Computed values

r²SCAN+rVV10 run on R-3m Bi(0001) deposited on P-3m1 PtS2(0001) finished: smallest cross-interface atomic separation = 3.12 Å, potential step due to the interface dipole = -0.68 eV
r²SCAN+rVV10 run on C6H6N2O4S in P21 finished: compression modulus = 16 GPa
r²SCAN+rVV10 run on Pmn21 AgCu2PS4(010) deposited on P42/mnm TiO2(100) finished: work of separation = 0.240 J m⁻², smallest cross-interface atomic separation = 2.13 Å, potential step due to the interface dipole = -0.0837 eV
DFT (r2SCAN) run on La4O3N in Cmmm finished: interband imaginary permittivity ε″ at 3 eV = 1.3, interband imaginary permittivity ε″ at 5 eV = 1.7
DFT (r2SCAN) run on Ta6PtSn in Pm-3 finished: log-log slope of magnetic moment versus volume = -1.47, bulk modulus = 212 GPa
WC run on K3AuSe2 in R-3c (remark: doubtful: it includes the strain energy of another functional's geometry) finished: formation energy per atom = -0.94 eV/atom
DFT (r2SCAN) run on Rb2GeO3 in P21/c finished: energy above hull (E_hull) = 0.0 meV/atom, cohesive energy (E_coh) = 4.21 eV/atom, density ρ = 4.03 g/cm3
hybrid DFT (HSE06) run on Ba2NiWO6 (barium nickel tungstate) in Fm-3m finished: calculated Eg^dir = 4.72 eV, density ρ = 7.76 g/cm3, formation energy ΔEcp relative to the most competing phases = -23 meV/atom; vs observed: band gap = 3.2 eV (powder, UV-visible diffuse reflectance)
DFT (r2SCAN) run on Y3TaO7 in C2221 finished: ε_inf = 4.19, ε_ionic = 18.5, index of refraction (n) = 2.05, linear birefringence = 0.036, R (below Eg) = 0.118, αe = 18.0 Å³ per formula unit
DFT (r2SCAN) run on La5Cu2 in C2/c finished: formation energy per atom = -0.07 eV/atom
HSE06 + SOC run on AlAs/Zn0.1875Mg0.8125S on Ge(110) (remark: this method failed a lab check: barrier for electrons) finished: CBM of Zn0.1875Mg0.8125S relative to AlAs = 0.122 eV
DFT (r2SCAN) run on Hf2AsPS2 in Imm2 finished: free-carrier plasma frequency = 1.73 eV, root-mean-square Fermi velocity = 3.72 ×10⁵ m/s, ρ0λ product = 67.2 ×10⁻¹⁶ Ω m², smallest intraband plasma frequency = 0.77 eV, plasma frequency along the direction where it is highest = 2.73 eV, resistivity scaling figure of merit ρλ for the best axis = 28.9 ×10⁻¹⁶ Ω m²